r2SCAN predicts that PbSnGe2Si8 (P1) (under biaxial strain of -1.2% in the (010) plane) has a theoretical E_g^dir of 0.692 eV. In experiments on Cd0.25Mg0.75Te (alloy, F-43m), the band gap is 2.8 eV (film). HSE12 gives ordered Cd0.25Mg0.75Te (Pmm2) a theoretical E_g^dir of 3.008 eV. r2SCAN gives PtHf3S3Se5 (P3m1) (under biaxial strain of +1% in the (0001) plane) a theoretical E_g^dir of 1.226 eV. HSE06 predicts that SrAl2S4 (I422) has a theoretical E_g^dir of 5.016 eV. HLE16 predicts that CaTiIrGa intermetallic (F-43m) has a theoretical E_g^dir of 0.788 eV. TASK gives ordered MgTe0.2Se0.8 (Immm) a theoretical E_g^dir of 2.885 eV. r2SCANh predicts that CsLuSTe (R3m) has a theoretical E_g^dir of 2.578 eV. HSE06 predicts that cesium tantalate (Cmmm) has a theoretical E_g^dir of 3.688 eV. HISS predicts that RbBrF2 (P63/mmc) (under biaxial strain of +2% in the (0001) plane) has a theoretical E_g^dir of 5.604 eV, an energy relative to the unstrained structure of 1.217 meV atom⁻¹ and a ⟨σ_∥⟩ (tension positive) of 0.349 GPa. PBE0 gives ordered In0.25Al0.75Sb (P3m1) (under biaxial strain of +1% in the (11-20) plane) a theoretical E_g^dir of 1.825 eV, an energy relative to the unstrained structure of 2.122 meV atom⁻¹ and a ⟨σ_∥⟩ (tension positive) of 1.101 GPa. r2SCAN+rVV10 gives scandium indium yttrium nitride (Sc3InYN5) (R3m) a theoretical E_g^dir of 1.699 eV. DD-PBE0 predicts that rubidium lithium tungsten oxide (RbLiWO4) (I-4) has a theoretical E_g^dir of 8.718 eV.